1. hexagonal holmium(III) hydride: r2SCAN colour CIELAB (L*) 58, colour CIELAB (a*) 1, colour CIELAB (b*) -5, colour CIELAB (C*) 5
2. ScCoP (Pnma): r2SCAN net moment 0.29 μB/atom
3. Y2Ti2Ge2C (I4/mmm): r2SCAN resistivity times mean free path along worst axis 38.8 ×10⁻¹⁶ Ω m², spin polarisation of current 66 %
4. Pb2Ti3O8 (C2/m), Al on Ti's site, site 2a at 0 0 0, in the growth that favours it most: r2SCAN+rVV10 with HSE06 band edges formation energy with Fermi level at valence band top (charge +1) 0.75 eV
5. W6Si3C2N (P2): LDA density of states within about 0.4 eV of the Fermi level 0.482 states/eV per atom
6. manganese neptunium oxide (MnNpO4) (Cmmm): r2SCAN+U reflectance (450 nm) 23 %, reflectance (550 nm) 18 %, reflectance (633 nm) 19 %, reflectance (650 nm) 19 %
7. tantalum molybdenum nitride (Ta3MoN2) (P3m1), +3% equibiaxial strain in (0001), other strain components zero: PBEsol density of states within about 0.2 eV of the Fermi level 0.515 states/eV per atom, energy relative to the unstrained cell 39.56 meV/atom, mean in-plane stress, positive in tension 15.56 GPa
8. iron thioaluminate (I-4): r2SCAN mean spins with what they induce (Fe) 4 μB
9. Rb2TiCl4F2 (C2/m): HSE06 calculated band gap 3.50 eV
10. strontium germanide (Sr3Ge5) (Fdd2): r2SCAN energy of formation -0.58 eV/atom
11. gallium bismuth antimonide (Ga4Bi3Sb) (P-43m): r2SCAN longitudinal speed of sound in a polycrystal 3.419 km/s, transverse speed of sound in a polycrystal 1.955 km/s, elastic Debye temperature 205.4 K
12. Ca2Ga2SiO6(OH)2 (I-42m): r2SCAN volume 11.9 Å³/atom; vs expt.: Ca2Ga2SiO6(OH)2 (I-4): volume = 11.89 Å³/atom (diffraction)
13. Y-Ru-Zn compound Y2Ru2Zn (Immm), applied [010]–[100] shear of +2.4%: PBEsol density of states within about 0.2 eV of the Fermi level 0.845 states/eV per atom, energy relative to the unstrained cell 1.533 meV/atom, shear stress 1.081 GPa
14. Mg-Hf-Co compound MgHfCo2 (P4/mmm): r2SCAN largest spin moment within a sphere 1.26 μB
15. glassy Ge30Te9Se61 (at.%): r2SCAN+rVV10 (remark: a learned potential made the glass; this method failed its lab check; its conductivities tend to be low) Allen-Feldman thermal conductivity (100 K) 0.127 W/(m K), Allen-Feldman thermal conductivity (150 K) 0.135 W/(m K), Allen-Feldman thermal conductivity (200 K) 0.139 W/(m K), Allen-Feldman thermal conductivity (250 K) 0.141 W/(m K), Allen-Feldman thermal conductivity (400 K) 0.144 W/(m K), Allen-Feldman thermal conductivity (500 K) 0.145 W/(m K)
16. CoSi2(111) with a Th(111) overlayer: r2SCAN+rVV10 work of separation 3.72 J/m², shortest distance across 2.89 Å, contact potential -1.42 eV
17. Sr7SnP6 (Ibam): r2SCAN+rVV10 mean Bader basin volume (Sr) 22.3 Å³, mean Bader basin volume (Sn) 22.8 Å³, mean Bader basin volume (P) 43.2 Å³
18. P213 CoSi(110) on P-3m1 BaMg2Bi2(0001): r2SCAN+rVV10 with HSE06 band edges (remark: this method failed a lab check: a barrier's change between two metals on one substrate) electron barrier 0.44 eV
19. quadruple perovskite LaMn3Cr4O12, (110) surface plane, outermost layer 2 O, subsurface O, from the bulk band edges: r2SCAN+U surface ionization energy 5.84 eV
20. Y3CuGeS7 (P63): r2SCAN mean phonon frequency (Y) 134 cm-1, mean phonon frequency (Cu) 146 cm-1, mean phonon frequency (Ge) 216 cm-1, mean phonon frequency (S) 251 cm-1
21. C10H16O5 (P1): r2SCAN+rVV10 energy above hull 186 meV/atom, cohesive energy 4.54 eV/atom, density 1.44 g/cm³
22. Sr3B6O11(OH)2 (P-1): r2SCAN energy of formation -2.71 eV/atom
23. BaRh3Pb2 (P6/mmm): PBEsol density of states within about 0.4 eV of the Fermi level 0.506 states/eV per atom
24. pyrite-type RuS2 (Pa-3), at 300 K: r2SCAN lattice thermal conductivity 29 W/(m K), isotopically pure lattice thermal conductivity 32 W/(m K), lattice thermal conductivity in 100 nm grains 15 W/(m K), lattice thermal diffusivity 13 mm²/s, isochoric heat capacity 2.31 MJ/(m³ K), heat capacity weighted anharmonic linewidth percent of frequency 0.34; vs expt.: thermal conductivity = 20 W/(m K) (polycrystal, 300 K)